First-principles data

Compound  Space group  System  Theory  Remark  Result  measured
trigonal BaMn₂P₂ (barium manganese phosphide)  P3̄m1  -  DFT (r2SCAN)  -  density 4.48 g/cm³; energy above competing phases 107 meV/atom; cohesive energy 4.00 eV/atom  -
(001) CsGaS₂-mC16 surface  C2/c  thickness t = 13.8 Å  DFT (PBE)  -  theoretical smallest direct gap 2.649 eV  -
BaTi2O5  C2/m  -  DFT (r2SCAN)  -  theoretical smallest direct gap 2.799 eV  -
Li5Tm3Mg2N6  C2/m  -  DFT (r2SCAN)  4f moments left out  net moment 0.0 μB/atom  -
carbon in the (001) face of germanium at +1.5 percent strain with the antimony chemical potential set to Δμ = −0.08 eV  -  -  VASP (PBE)  -  surface energy 0.292 J/m²; distance to a phase boundary 0.56 eV; segregation energy -0.0903 eV  -
Na2O  Fm-3m  -  DD-r2SCANH  -  theoretical band gap 5.3 eV  -
hexagonal KPtP (potassium platinum phosphide)  P6₃/mmc  -  DFT (r2SCAN)  -  theoretical band gap 0.0 eV  -
InGa3As4  Pmm2  -  DFT (r2SCAN)  -  volume 24 Å³/atom  -
tetragonal Ba₂Zn₂As₂O  P4̄m2  -  DFT (r2SCAN)  -  net moment 0.0 μB/atom  -
orthorhombic KMnCl₃ (potassium manganese chloride)  Pnma  double counting: following, kelvin: 600  PBEsol+DMFT at 600 K  -  magnetic ions' share of the states at the poorer edge of the gap by DMFT, taken as 0 if there is no gap or a wide band sets it 46 %; mean lasting moment of the Mn atoms by DMFT 4.9 μB  -
Y4Cu2Co2O11  P1  -  the learned potential PET-OMATPES, at its own relaxed structure and not DFT's  -  volume in a learned potential, at its own relaxed structure 11.07 Å³ per atom; formation energy in a learned potential, at its own relaxed structures -2.456 eV per atom; energy above rivals in a learned potential, at its own relaxed structures 104 meV per atom  -
WS2 with 30% WSe2, doped with 10^20.7 cm⁻³ Nb, grown at 1100 °C with anion share 0.8 and 10^0 bar of hydrogen  -  -  VASP (PBEsol with hybrid band edges)  hydrogen from H2 or its compound with the anion, whichever gives it the lower chemical potential  log10 of the holes per cm³ 20.70; acceptor level 0.172 eV; log10 of the solubility per cm³ 20.60; supersaturation 0.0679 eV  -
hexagonal Be  P6₃/mmc  -  DFT (PBEsol)  -  volume 8 Å³/atom  volume = 8.11 Å³/atom (diffraction)
orthorhombic CuGe₂P₃  Cmc2₁  -  HSE06+D3  -  energy of formation -0.1 eV/atom  -
Y3Al2C3N  R3m  -  DFT (PBEsol)  -  density 4.95 g/cm³; states at Fermi level 0.21 per eV per atom  -
orthorhombic Zn₂NF  Pmc2₁  -  r2SCAN+rVV10  -  density 5.31 g/cm³; energy above competing phases 8 meV/atom; cohesive energy 3.28 eV/atom  -
orthorhombic Rb₂PtP₂ (rubidium platinum phosphide)  Cmcm  -  hybrid DFT (HSE06)  -  theoretical least direct gap 1.70 eV  -
ZnSnO3  Pnma  -  SevenNet-l3i5 (machine-learned potential)  -  energy relative to the R3c structure 40.21 meV/atom  -
tetragonal CaAl₂S₄ (calcium aluminum sulfide)  I4̄  -  DFT (PBEsol)  -  lowest optical phonon at the zone centre (negative if imaginary) 113.7 cm⁻¹; mean electronic relative permittivity 5.071; long-wavelength refractive index (mean over directions) 2.252; birefringence (extraordinary less ordinary index) -0.075  -
orthorhombic Pb₂HgF₆ (lead mercury fluoride)  Immm  element: F, temperature: 800, vacancies: 0  PET-MAD corrected by r2SCAN, by classical dynamics  -  log10 of F's tracer diffusion coefficient (or its upper limit) at 800 K in the perfect crystal, in dynamics under a potential corrected by DFT -4.73 cm²/s; log ionic conductivity of F (or its upper limit) at 800 K in the perfect crystal 0.46 log₁₀ of S/cm; activation energy of F's diffusion in the perfect crystal, in dynamics under a potential corrected by DFT 0.24 eV  -
trigonal Li₂HfP₂ (lithium hafnium phosphide)  P3̄m1  -  r2SCAN+rVV10  -  energy of formation -1.1 eV/atom  -
4H-GaSe  -  two-dimensional (2D) nanosheet, 1-layer-thick film  PBE+D4  -  cleavage energy 0.3 J/m2  -
monoclinic NaPb₂PdF₁₁ (sodium lead palladium fluoride)  C2/m  -  DFT (r2SCAN)  -  volume 16 Å³/atom  -
CsLuCdTe3  Cmcm  -  HSEsol  -  volume 36 Å³/atom  volume = 36.40 Å³/atom (293 K, diffraction)